Calculated properties

In experiments on unstrained GeS (Pnma), the volume is 20.48 Å³/atom (diffraction). With rev-vdW-DF2, we obtain for GeS [P3m1] (under biaxial strain of +2% in the (0001) plane) an average volume per atom of 23.8 Å3/atom.